First-principles data

Cu2NiSn (Fm-3m) by PET-OMATPES (a learned potential that was trained on r²SCAN), at its own relaxed structure and not DFT's => V/N 13.5 Å3/atom; vs observed: volume 13.26 Å³/atom (diffraction)
Ge₃P₄ (P4̄3m) by DFT-r2SCAN => V/N 20.4 Å3/atom
Hf3Ti3Al2 (P21/m), 2 + 2 superlattice by MACE-MPA-0 (machine-learned potential) => V/N 18.6 Å3/atom
ordered Sn₀.₂₅Ge₀.₅Si₀.₂₅O₂ (Immm) by DFT-PBEsol => V/N 9.7 Å3/atom